When GdFeO3 (Pnma, Z = 4, diffraction) is measured, the volume of the conventional unit cell is 230.1 Å³, or 11.50 Å³ per atom.
When SrAu5 (alloy, P6/mmm, 6 atoms per cell) is measured, the volume of the conventional unit cell is 126.6 Å³, or 21.10 Å³ per atom.
When Te (P3121, 3 atoms per cell, powder, X-ray diffraction reference card) is measured, the volume of the conventional unit cell is 102 Å³, or 34.00 Å³ per atom.
When Cu3N (anti-ReO3, Pm-3m, 4 atoms per cell) is measured, the volume of the conventional unit cell is 55.61 Å³, or 13.90 Å³ per atom.
When MoH14C6N2O4F2 (C2/c, Z = 4, 173 K, diffraction) is measured, the volume of the conventional unit cell is 1121 Å³, or 9.67 Å³ per atom.
Researchers measured PbK2P4O12 (I-4, 38 atoms per cell) and found that its volume of the conventional unit cell is 564.1 Å³, or 14.85 Å³ per atom.
When FeBi4S7 (C2/m, Z = 2, 293 K, diffraction) is measured, the volume of the conventional unit cell is 588.2 Å³, or 24.51 Å³ per atom.
When YSe (Fm-3m, 8 atoms per cell, diffraction) is measured, the volume of the conventional unit cell is 185.5 Å³, or 23.19 Å³ per atom.
When VClO (Pmmn, Z = 2, diffraction) is measured, the volume of the conventional unit cell is 98.67 Å³, or 16.44 Å³ per atom.
Researchers measured GaNb3 (A15, Pm-3n, 8 atoms per cell) and found that its volume of the conventional unit cell is 138.3 Å³, or 17.28 Å³ per atom.
Researchers measured LiCaAlF6 (colquiriite, P-31c, 18 atoms per cell) and found that its volume of the conventional unit cell is 211 Å³, or 11.72 Å³ per atom.
When SiH12C2N6F6 (C2/m, Z = 2, 293 K, diffraction) is measured, the volume of the conventional unit cell is 512.8 Å³, or 9.50 Å³ per atom.
Researchers measured C7H12O4 (C2, 92 atoms per cell, 173 K, diffraction) and found that its volume of the conventional unit cell is 797.8 Å³, or 8.67 Å³ per atom.
Researchers measured SbO2 (Pna21, 24 atoms per cell, diffraction) and found that its volume of the conventional unit cell is 307.8 Å³, or 12.83 Å³ per atom.
Researchers measured Tl2BiP2S7 (C2/c, Z = 8, 175 K, diffraction) and found that its volume of the conventional unit cell is 2429 Å³, or 25.30 Å³ per atom.
Researchers measured ZrO2 (tetragonal, P42/nmc, 6 atoms per cell) and found that its volume of the conventional unit cell is 66.08 Å³, or 11.01 Å³ per atom.
Researchers measured Li2BeF4 (R-3, hexagonal axes, 126 atoms per cell, X-ray diffraction) and found that its volume of the conventional unit cell is 1358 Å³, or 10.78 Å³ per atom.
Researchers measured Cs4PbBr6 (R-3c, hexagonal axes, 66 atoms per cell, diffraction) and found that its volume of the conventional unit cell is 2828 Å³, or 42.84 Å³ per atom.
Researchers measured FeCl2 (lawrencite, R-3m, hexagonal axes, 9 atoms per cell, 298 K, X-ray diffraction) and found that its volume of the conventional unit cell is 196.5 Å³, or 21.84 Å³ per atom.
When Co(OH)2 (CdI2 type (C6), P-3m1, 5 atoms per cell) is measured, the volume of the conventional unit cell is 41.33 Å³, or 8.27 Å³ per atom.
Researchers measured YSe (rock-salt, Fm-3m, Z = 4) and found that its volume of the conventional unit cell is 186.2 Å³, or 23.27 Å³ per atom.
Researchers measured K2AlF5 (P4/mmm, Z = 1, diffraction) and found that its volume of the conventional unit cell is 131.6 Å³, or 16.45 Å³ per atom.
Researchers measured Ag2C6O5N2H4 (P21/c, 76 atoms per cell, 293 K, diffraction) and found that its volume of the conventional unit cell is 825.9 Å³, or 10.87 Å³ per atom.
Researchers measured Pt5La (Cu5Ca type, P6/mmm, 6 atoms per cell) and found that its volume of the conventional unit cell is 110 Å³, or 18.33 Å³ per atom.